Compound; Symmetry; System; experiment; Method; Remark; Average volume per atom [Å^3/atom]
HfRhIn5; P4/mmm; -; -; r2SCAN+rVV10; -; 21
titanium iridium copper silicide (Ti2Ir3CuSi4); #115; -; -; optB86b-vdW; -; 15
Sc2Mg2Ag2AuZn; #115; -; -; r2SCAN; -; 18
CdInAsS; #160; -; -; HSE06; -; 27
beryllium zinc cadmium selenide (Be2ZnCdSe4); #6; -; -; PBEsol; -; 21
Zn2SnGeSb4; #82; -; -; r2SCAN; -; 30
cesium lead niobium bromide (Cs2PbNb6Br18); #148; -; -; r2SCAN+rVV10; -; 29
scandium aluminum nitride (Sc2AlN3); #139; ε_[001] = +2.25%, uniaxial; -; PET-MAD-S 1.6 (machine-learned potential); -; 11
AlB2P3; #156; -; -; r2SCAN; -; 14
C30H32N2O2; #2; -; volume 9.14 Å³/atom (293 K, diffraction); r2SCAN+D3(BJ); doubtful: two programs disagree under rVV10; 8
titanium aluminum tin nitride (Ti4AlSnN2); #187; -; -; r2SCAN; -; 14
magnesium indium sulfide; #111; -; MgIn2S4 (Fd-3m): volume 21.80 Å³/atom (diffraction); r2SCAN+D3(BJ); -; 25
intermetallic Sc16MnAl47; #139; spin-restricted; -; r2SCAN; -; 17
Sc6CuTeSe; #174; -; -; r2SCAN+SOC; -; 21
beta-silicon carbide; -; -; volume 10.35 Å³/atom (diffraction); OFR2; -; 10
sodium magnesium telluride (Na2Mg3Te4); #6; -; -; r2SCAN; -; 31
barium magnesium vanadium oxide (Ba2MgV2O8); #166; -; -; PBEsol; -; 14
IrSbS0.5Te0.5; P213; random alloy; -; r2SCAN; -; 21
Na3AlF6; P21/c; -; volume 11.75 Å³/atom (diffraction); HSE06; -; 12
strontium rhodium plutonium oxide (Sr2RhPuO6); #14; -; -; r2SCAN; -; 14
O3-NaCoO2; R-3m; +1% biaxial strain in the (0001) plane; -; AM05+U; -; 9
intermetallic Y6CoIr; #26; -; -; r2SCAN; -; 27
neodymium nickel bromide (NdNiBr); #164; -; -; r2SCAN+rVV10; -; 25
TiNbFe2Ru2Sn2; #115; -; -; r2SCAN; -; 15